Formula & Symmetry & Case & Method & Result & experiment \\
\hline
Ba$_2$CuO$_3$ & Immm & As-on-O substitution (next to 2 Cu), 1 in 15 & r²SCAN & density of states within about 0.4 eV of the Fermi energy 0.206 states/eV per atom & - \\
Mn5OF11 & P1 & - & r2SCAN+U & enthalpy of formation -2.71 eV per atom & - \\
Mg2TiPd3 & P4/mmm & - & r²SCAN & imaginary part of the interband dielectric function at 0.5 eV 74; imaginary part of the interband dielectric function at 0.75 eV 52; imaginary part of the interband dielectric function at 1 eV 30; imaginary part of the interband dielectric function at 1.25 eV 20; imaginary part of the interband dielectric function at 1.5 eV 19; imaginary part of the interband dielectric function at 2 eV 16 & - \\
Na$_2$(NH$_3$)H$_2$ & Cm & - & r2SCAN+rVV10 & intralayer electron effective mass 1.5 m_0; n-type DOS effective mass 1.8 m_0; effective density of states at the conduction band edge at 300 K 6.2e+19 per cm³; spacing of the two lowest CBs 1.53 eV; hole effective mass 1.6 m_0; hole eff. mass (in-plane) 1.8 m_0 & - \\
AlMoO$_3$ & P2$_1$/m & neutral Al monovacancy, Al-rich & r2SCAN+U & ΔM$_{tot}$ 1 μ_B & - \\
BaSrNiWO$_6$ & F$\bar{4}$3m & - & HSE06 & theoretical minimum direct energy gap 4.60 eV; bandgap calculated with spin–orbit coupling (SOC) 4.47 eV & - \\
Fe$_6$Ga$_2$Al & C2/m & - & r2SCAN+DMFT at 600 K with a fixed double counting, paramagnetic & E$_g$ (DMFT, paramagnetic) 0.0 eV; max. local √⟨m_z²⟩ (DMFT) 2.24 μ_B; maximum single-axis long-lived local moment of the paramagnetic phase from DMFT 1.57 μ_B & - \\
tetragonal InTe & I4/mcm & - & r2SCAN+rVV10 & density of states at the Fermi energy including spin-orbit interaction 0.02 per eV per atom & - \\
Y3ScO6 & R3 & -1.6% uniaxial strain along [0001] & r²SCAN & strain energy per atom 1.623 meV atom⁻¹; axial stress under uniaxial loading (tensile positive) -2.358 GPa & - \\
In$_5$Ga$_3$Se$_7$S & P3m1 & at 0.5 GPa & HSE06+D3 & (V − V$_0$)/V$_0$ -2.088 % & - \\
ZnSiAsP & I2$_1$2$_1$2$_1$ & - & G₀W₀@r2SCAN, with spin-orbit coupling where it matters, averaged at 300 K, over all directions & average electron effective mass m$_e$* from G0W0 0.408 m_0 & - \\
Na$_2$PtTe$_2$ & Cmc2$_1$ & - & r2SCAN+rVV10, harmonic & RMS displacement of Te along one axis at 298 K (r2SCAN+rVV10) 0.1273 Å & - \\
Ba4Nb0.25Ta1.75O9 & P63/m & random alloy & r²SCAN & average volume per atom 17.7 Å³ per atom & - \\
WNi$_4$Al$_3$ & I4/mmm & - & r2SCAN+rVV10 & average volume per atom 12.2 Å³ per atom & - \\
cadmium selenide (CdSe) & P3$_2$21 & - & r2SCAN+rVV10 & average volume per atom 24.1 Å³ per atom & CdSe (P63mc): volume 28.05 Å³/atom (diffraction) \\
La$_5$PSe$_4$(001) & I4/mmm & - & RPBE & E$_{ad}$ of N using RPBE 0.29 eV & - \\